PBE run on Ta₃Ru₂ (P4/mmm, tetragonal), at 1.5 GPa finished: calculated bandgap = 0.00 eV
HSE06@PBE run on rhombohedral potassium niobate (R3m, rhombohedral), at 6 GPa finished: calculated bandgap = 3.80 eV
PBEsol run on GaAlO₃ (R-3, rhombohedral), (0001)-oriented surface, 17.7 Å film finished: calculated bandgap = 3.78 eV; vs measured: GaAlO3 (alloy, R-3c): band gap = 6.45 eV (film, XPS energy-loss onset)
HSE06@PBE run on BeZnSeTe (P3m1, trigonal), +1.5% biaxial strain in the (0001) plane, other dimensions held finished: calculated bandgap = 2.09 eV
HSE06 run on CuAlSi₂P₄ (Pmn2₁, orthorhombic) finished: calculated bandgap = 1.26 eV
LDA run on Li₄AuCuSb₂ (R3m, rhombohedral), (11-20)-oriented surface, 4.5 Å film finished: calculated bandgap = 0.22 eV
PBEsol run on LiZrNbN₃ (Imm2, orthorhombic) finished: calculated bandgap = 0.00 eV
PW91+SOC run on ScGaN2 (P-4m2), on the lattice of ScAlN2 finished: calculated bandgap = 2.03 eV
HSE06 run on Cs₂PbGeBr₆ (P2₁/m, monoclinic) finished: calculated bandgap = 3.77 eV
HSE06@PBE run on cubic perovskite CsHgF₃ finished: calculated bandgap = 2.58 eV
PBE run on Pt₃Fe (Cmmm, orthorhombic), +4.5% biaxial strain in the (001) plane finished: calculated bandgap = 0.00 eV
HSE06 run on Sc₂GeSiO₇ (Cm, monoclinic), +2.4% biaxial strain in the (010) plane finished: calculated bandgap = 6.18 eV
an optimally tuned hybrid with spin-orbit coupling run on GeO2 (Cmmm) finished: calculated bandgap = 3.72 eV; vs measured: GeO2 (rutile, P42/mnm): band gap = 4.68 eV (10 K, optical absorption)
HSE06 run on CuBe₂AlTe₄ (I-42m, tetragonal) finished: calculated bandgap = 2.33 eV
r2SCAN run on gallium telluride (GaTe), nanosheet, on the lattice of GaSe finished: calculated bandgap = 1.20 eV
evGW0 run on NaLiNb₂O₆ (R3, rhombohedral) finished: calculated bandgap = 5.41 eV
r²SCAN+rVV10 run on Rb₂NaSbCl₆ (I4/m, tetragonal) finished: calculated bandgap = 3.49 eV
HSE06 run on TlTeOF₅ (Cm, monoclinic) finished: calculated bandgap = 4.06 eV
GW (G₀W₀@PBE) run on FeSi-type RuSi (P213) (remark: doubtful: the step to a band edge, which was taken from another method's bands, may not hold here) finished: calculated bandgap = 0.32 eV; vs measured: band gap = 0.31 eV (activated resistivity)
PBE run on zinc-blende CdTe (F-43m), +1% biaxial strain in the (111) plane finished: calculated bandgap = 0.50 eV; vs measured: unstrained CdTe (F-43m): band gap = 1.44 eV
HSE06 run on Mg2Hf3Ta2O13 (P-1), no spin finished: calculated bandgap = 4.43 eV
r2SCAN run on ordered Hf₀.₂₅Ti₀.₇₅N (P-6m2, hexagonal) finished: calculated bandgap = 0.00 eV
HSE06 run on cubic zinc sulfide, -2% biaxial strain in the (001) plane finished: calculated bandgap = 3.51 eV; vs measured: unstrained ZnS (zincblende, F-43m): band gap = 3.54 eV (300 K, direct)
HSE06 run on calcium borohydride (Ca(BH₄)₂) (I-42d, tetragonal) finished: calculated bandgap = 7.56 eV